{"compound": "CuLa3O6", "space_group": "#10", "system": "at 600 kelvin", "method": "DFT-r2SCAN", "3rd-order/2nd-order force ratio in percent for thermal displacements with classical statistics": 21, "percentage contribution of four-phonon processes to the scattering of heat-carrying phonons": 12, "percent of lattice heat conduction due to interband phonon tunneling": 15}
{"compound": "Cr4InAgS8 thiospinel", "method": "DFT-r2SCAN", "theoretical direct band gap [eV]": 0.77}
{"compound": "calcium chromite (CaCr2O4)", "space_group": "#62", "method": "r2SCAN+U", "elastic stiffness C11 [GPa]": 338, "elastic stiffness C12 [GPa]": 92.3, "elastic stiffness C13 [GPa]": 120, "elastic stiffness C22 [GPa]": 377, "elastic stiffness C23 [GPa]": 121, "elastic stiffness C33 [GPa]": 366}
{"compound": "ammonium hexafluorotitanate ((NH4)2TiF6)", "space_group": "#164", "method": "r2SCAN+rVV10", "hull distance [meV/atom]": 0.0, "cohesive energy [eV per atom]": 4.09, "mass per unit volume [g/cc]": 2.39}
{"compound": "Sn2In2Ba", "space_group": "#139", "method": "DFT-r2SCAN", "maximum ρλ over the transport axes [×10⁻¹⁶ Ω m²]": 55.6}
{"compound": "Au3LaSb2", "space_group": "#2", "system": "antimony-121 Mössbauer spectra", "method": "DFT-r2SCAN", "mean isomer shift δ with respect to InSb [mm/s]": -0.48}
{"compound": "ThHf2N4", "space_group": "Cmcm", "method": "DFT-HSE06", "MFP below which phonons contribute 50% of κ_lat at 300 K (HSE06, BTE) [nm]": 19.7, "four-phonon scattering fraction for heat-carrying phonons at 300 K (BTE, HSE06) [%]": 11.0}
{"compound": "GdRu2P2", "space_group": "I4/mmm", "method": "DFT-r2SCAN", "interband contribution to ε_2 at 0.5 eV": 41, "interband contribution to ε_2 at 0.75 eV": 29, "interband contribution to ε_2 at 1 eV": 28, "interband contribution to ε_2 at 1.25 eV": 18, "interband contribution to ε_2 at 1.5 eV": 16, "interband contribution to ε_2 at 2 eV": 16}
{"compound": "Zn2Pt3W", "space_group": "#123", "method": "DFT-r2SCAN", "softest optical mode frequency at q = 0 (negative if unstable) [cm-1]": 50.66}
{"compound": "Y3IrPt2Zn3", "space_group": "P-62m", "method": "DFT-r2SCAN", "G-modulus [GPa]": 35.6, "Young's modulus [GPa]": 96.5, "Poisson's ratio (μ)": 0.36, "mass per unit volume [g/cc]": 9.96, "bulk modulus B [GPa]": 113, "universal anisotropy index A^U": 0.22}
{"compound": "C8H14NO7V", "space_group": "#2", "method": "r2SCAN+rVV10", "hull distance [meV/atom]": 175, "cohesive energy [eV per atom]": 4.67, "mass per unit volume [g/cc]": 1.72}
{"compound": "cubic gallium nitride", "system": "under uniaxial strain of +1.6% in the [110] direction", "method": "DFT-PBEsol", "m_e* [m₀]": 0.15, "measured": "unstrained GaN (zincblende, F-43m): electron mass 0.15 m_e (band edge)"}
{"compound": "OsOBrCl", "space_group": "#44", "method": "r2SCAN+rVV10", "electron effective mass along b [m₀]": 0.11, "m_e* along a [m₀]": 11, "m_e* along c [m₀]": 13}
{"compound": "GdPt", "space_group": "Pnma", "method": "rev-vdW-DF2", "cell volume per atom [Å3/atom]": 22.4, "measured": "volume 22.25 Å³/atom (diffraction)"}
{"compound": "SnIrSc", "space_group": "#189", "method": "DFT-r2SCAN", "interband contribution to ε_2 at 3 eV": 16, "interband contribution to ε_2 at 5 eV": 10}
{"compound": "CaP4", "space_group": "#14", "method": "DFT-r2SCAN", "hole effective mass at 12 degrees from the direction perpendicular to the ab plane [m₀]": 0.50, "effective mass of holes at 12° to the a-axis [m₀]": 0.51, "b-axis hole effective mass [m₀]": 1.5}
{"compound": "RhTlLi2F6", "space_group": "#15", "method": "DFT-r2SCAN", "electron effective mass m_n* (density of states) [m₀]": 2.8, "effective conduction band density of states (300 K) [cm^-3]": 1.2e+20, "energy separation to the next conduction band [eV]": 0.07, "m_h* [m₀]": 7.3, "hole density-of-states effective mass [m₀]": 10, "valence band effective density of states N_v at 300 K [cm^-3]": 8.1e+20}
{"compound": "Li3SbO4", "space_group": "P2/c", "system": "(010) surface, 12.2 Å film", "method": "rSCAN", "remark": "doubtful: it includes the strain energy of another functional's geometry", "specific surface energy [J/m²]": 2.17}
{"compound": "Sn2Ga3RuY3", "space_group": "#189", "method": "DFT-r2SCAN", "per-atom electron population of the occupied Ga(4p) states": 2.1, "DOS-weighted average of E − E_F over occupied Ga 4p states [eV]": -3.15, "per-atom electron population of the occupied Sn(5s) states": 1.3, "DOS-weighted average of E − E_F over occupied Sn 5s states [eV]": -7.74, "per-atom electron population of the occupied Sn(5p) states": 3.0, "DOS-weighted average of E − E_F over occupied Sn 5p states [eV]": -2.48}
{"compound": "GaAu5Ca", "space_group": "#119", "method": "DFT-r2SCAN", "theoretical band gap E_g [eV]": 0.00}
{"compound": "FeCu3Na4O8", "space_group": "#12", "method": "r2SCAN+U", "G-modulus [GPa]": 50, "Young's modulus [GPa]": 126}
{"compound": "ordered PbS0.75Se0.25", "space_group": "#59", "method": "PET-OMat-S (machine-learned potential)", "cell volume per atom [Å3/atom]": 33.7}
{"compound": "MgTi4Ag2Zn", "space_group": "R-3m", "method": "PET-OMat-S (machine-learned potential)", "stiffness matrix element C11 [GPa]": 164.9, "stiffness matrix element C12 [GPa]": 79.44, "stiffness matrix element C13 [GPa]": 47.35, "stiffness matrix element C33 [GPa]": 183.8, "stiffness matrix element C44 [GPa]": 9.48}
{"compound": "Pd5Se", "space_group": "#2", "method": "DFT-r2SCAN", "θ_D from the mean sound velocity [K]": 247.6}
{"compound": "Ni3FeTi8", "space_group": "#123", "method": "DFT-r2SCAN", "bulk modulus B [GPa]": 154}
{"compound": "VPd3", "space_group": "P63/mmc", "method": "SevenNet-l3i5 (machine-learned potential)", "G_Hill [GPa]": 45.46, "Young's modulus (Voigt–Reuss–Hill average) [GPa]": 125.2, "stiffness matrix element C11 [GPa]": 248.3, "stiffness matrix element C12 [GPa]": 145.7, "stiffness matrix element C13 [GPa]": 116.7, "stiffness matrix element C33 [GPa]": 274.1, "measured": "VPd3 (I4/mmm): shear modulus 75.5 GPa (ultrasonic sound velocities at 10 MHz)"}
{"compound": "SnNiGe", "space_group": "#216", "method": "DFT-r2SCAN", "per-atom electron population of the occupied Ni(3d) states": 8.9, "DOS-weighted average of E − E_F over occupied Ni 3d states [eV]": -2.41, "per-atom electron population of the occupied Sn(5s) states": 1.4, "DOS-weighted average of E − E_F over occupied Sn 5s states [eV]": -7.87, "per-atom electron population of the occupied Sn(5p) states": 2.5, "DOS-weighted average of E − E_F over occupied Sn 5p states [eV]": -4.30}
{"compound": "Sr2FeScO5", "space_group": "Cmc21", "system": "at 600 K", "method": "r2SCAN+U", "a-axis phonon thermal conductivity κ_ph [W m⁻¹ K⁻¹]": 3.3, "lattice thermal conductivity κ_l in the b direction [W m⁻¹ K⁻¹]": 1.9, "c-axis lattice thermal conductivity [W m⁻¹ K⁻¹]": 1.8}
{"compound": "TbTiGe", "space_group": "I4/mmm", "method": "DFT-r2SCAN", "L* (CIELAB colour)": 75, "CIE a*": -3, "CIELAB b* (+ yellow, − blue)": 8, "CIELAB chroma C*": 8}
{"compound": "AgTmTe2", "space_group": "#164", "method": "r2SCAN+rVV10", "root-mean-square displacement of Ag along one axis at 0 K [Å]": 0.055, "root-mean-square displacement of Tm along one axis at 0 K [Å]": 0.036, "root-mean-square displacement of Te along one axis at 0 K [Å]": 0.038}
{"compound": "MnK2I2Cl2", "space_group": "#12", "method": "DFT-HSE06", "theoretical direct band gap [eV]": 4.67, "theoretical SOC-corrected band gap [eV]": 4.40}
{"compound": "perovskite YScO3(001) with a monoclinic LaTaO4(001) overlayer, lattice match 4", "method": "r2SCAN+rVV10", "W_sep [J/m²]": 1.97, "minimum interfacial distance [Å]": 1.97, "interface dipole Δ [eV]": -0.0600}